DFT results

Experiment gives Sm2Zn6Ge3 (P-62m) a volume of 18.48 Å³/atom (diffraction). According to DFT-r2SCAN, Sm2Zn6Ge3 (P-62m) has a volume of 18 Å³/atom. According to DFT-r2SCAN, Eu2(HPO3)3 (P-1) has a volume of 13 Å³/atom. According to DFT-HSE06, Cs2CuBrCl6 (I4/mmm) has a volume of 33 Å³/atom. According to DFT-r2SCAN, KBe4P3 (P4/mmm) has a volume of 16 Å³/atom. At the DFT-r2SCAN level, La2NiPt4Sb3 (P-4m2) shows a volume of 22 Å³/atom. At the DFT-r2SCAN level, Ba2PtCu3Sb4 (P-4m2) shows a volume of 24 Å³/atom. According to optB86b-vdW, K2ScSbTe2S2 (P2/m) has a volume of 29 Å³/atom. At the DFT-r2SCAN level, La2Rh4GeAs3 (P-4m2) shows a volume of 19 Å³/atom.